1. CaLaCrO4 (Aem2, #39): GGA-PBE mass density 5.42 g/cm³, energy relative to the most stable decomposition products 29 meV per atom, atomisation energy per atom 6.05 eV atom⁻¹
2. V3(P2O7)F2 (P-3m1): r²SCAN+U mass density 3.23 g/cm³, energy relative to the most stable decomposition products 85 meV per atom
3. YBiCr2O8 (F222, #22): r²SCAN+U mass density 5.37 g/cm³, energy relative to the most stable decomposition products 45 meV per atom
4. CsMn2F6 (Imma, #74): r²SCAN+U mass density 3.97 g/cm³, energy relative to the most stable decomposition products -1 meV per atom
5. RbZnAs (P63/mmc, #194): GGA-PBE mass density 4.25 g/cm³, energy relative to the most stable decomposition products -80 meV per atom, atomisation energy per atom 2.07 eV atom⁻¹
6. HfMoI7 (C2/m, #12): r²SCAN+rVV10 mass density 5.63 g/cm³, energy relative to the most stable decomposition products 7 meV per atom, atomisation energy per atom 3.27 eV atom⁻¹
7. Fe2RuCl6 (C2/m, #12): r²SCAN+rVV10 mass density 3.83 g/cm³, energy relative to the most stable decomposition products 41 meV per atom, atomisation energy per atom 3.70 eV atom⁻¹
8. Ta5N6 (P63/mcm, #193): GGA-PBE mass density 13.33 g/cm³, mean nearest-neighbour distance 2.156 Å, a 5.217 Å, lattice parameter c 10.45 Å, mean distance between the tantalum site and the 6 closest atoms 2.174 Å [expt.: a = 5.176, c = 10.353 Å (diffraction)]